Compound; Symmetry; System; Functional; Remark; Result; experimental value
La2Pd4BiAs3; P-4m2; -; r²SCAN; -; "plasma frequency 3.32 eV; √⟨v_F²⟩ 3.85 ×10⁵ m/s; ρλ 18.9 ×10⁻¹⁶ Ω m²; min. plasma freq. 2.43 eV; highest plasma frequency ωp in any direction 3.69 eV; ρ × λ (best axis) 15.3 ×10⁻¹⁶ Ω m²"; -
rhombohedral Ni2RuPtAl4; R-3m, #166; -; r²SCAN; -; "Vzz(Ni) 0.44 ×10²¹ V/m²; asymmetry parameter of the electric field gradient at Ni 0.00; magnitude of the Ni quadrupole coupling constant 1.71 MHz; highest nuclear quadrupole resonance frequency of nickel 0.857 MHz; Vzz(Ru) -4.36 ×10²¹ V/m²; asymmetry parameter of the electric field gradient at Ru 0.00"; -
Rb2PdCl2F4; I4/mmm; -; r²SCAN; -; me* 0.76 m_0; -
hexagonal In4Se3S; P63mc, #186; -; r²SCAN; -; "powder d_eff 4.74 pm/V; largest second-harmonic generation d coefficient for all-parallel polarisations 5.60 pm/V; Miller's rule coefficient Δ 0.023 pm/V"; -
tetragonal Co2HfIn; P4/mmm, #123; -; r2SCAN with spin–orbit coupling; -; "cobalt orbital moment m_orb for S ∥ c 0.057 Bohr magnetons; orbital moment of Co for a-axis magnetisation 0.065 Bohr magnetons"; -
orthorhombic CoTiW2S6; Cmcm, #63; -; r2SCAN+rVV10; -; net magnetic moment μ 0.00 μB/atom; -
amorphous TiO2; -; iron at the titanium position; HSE; "this method failed its lab check; a learned potential made the glass"; "CTL standard deviation across sites, (0/-1), relative to E_VBM 0.14 eV; CTL standard deviation across sites, (-1/-2), relative to E_VBM 0.12 eV"; -
amorphous Ta2O5; -; interstitial magnesium atom, site average, EF = 0 at the VBM, chemical potential of Mg set to hcp bulk; r²SCAN; "the same calculation in HSE06 failed its lab check; a learned potential made the glass"; "E_f (q = +2) -7.81 eV; E_f (q = +1) -4.32 eV; E_f (q = 0) -0.81 eV"; -
Cr3SiTe3; R-3m; -; r²SCAN; -; "net magnetization after relaxing the spin orientations 0.00 T; stabilization energy of the lowest collinear or noncollinear state relative to the ferromagnet 77 meV per magnetic atom"; -
rutile NiF2; P42/mnm; -; PET-OMat, Reuss's bound at 300 K, on a structure that the potential relaxed and DFT didn't; -; bulk modulus 102 GPa; bulk modulus = 119 GPa
tetragonal La2Pd2O5; P42/m, #84; nitrogen at the oxygen position, 8k position, fractional coordinates 0.2, 0.59, 0.24; r2SCAN with HSE06 band edges; -; "zero-phonon line for hole capture in charge state -1 1.62 eV; reorganization energy for hole capture by the q = -1 defect 0.47 eV; average phonon energy for hole capture in charge state -1 43 meV; lower bound to the Huang-Rhys S factor for hole capture at a centre in charge state -1 11.1; classical hole capture barrier from the configuration coordinate diagram (initial charge -1) 0.69 eV; vertical emission energy for radiative hole capture by the -1 state 1.14 eV"; -
orthorhombic La4SnGeN; Cmcm, #63; -; r²SCAN; -; calculated Eg (with SOC) 0.00 eV; -
cubic ScMo; Pm-3m, #221; -; r²SCAN; -; formation energy per atom 0.43 eV atom⁻¹; -
tetragonal ZrTa2Ir9; P4/mmm, #123; -; r²SCAN; -; "Vzz(Zr) 1.09 ×10²¹ V/m²; asymmetry parameter of the electric field gradient at Zr 0.00; magnitude of the Zr quadrupole coupling constant 4.64 MHz; highest nuclear quadrupole resonance frequency of zirconium 1.39 MHz; Vzz(Ta) -1.17 ×10²¹ V/m²; asymmetry parameter of the electric field gradient at Ta 0.00"; -
orthorhombic Sr2InGe; Amm2, #38; -; r²SCAN; -; "imaginary part of the interband dielectric function at 0.5 eV 1.4; imaginary part of the interband dielectric function at 0.75 eV 6.2; imaginary part of the interband dielectric function at 1 eV 7.8; imaginary part of the interband dielectric function at 1.25 eV 12; imaginary part of the interband dielectric function at 1.5 eV 14; imaginary part of the interband dielectric function at 2 eV 18"; -
trigonal Rb2Pb2AsBi; P3m1, #156; -; WC; -; formation energy per atom -0.25 eV atom⁻¹; -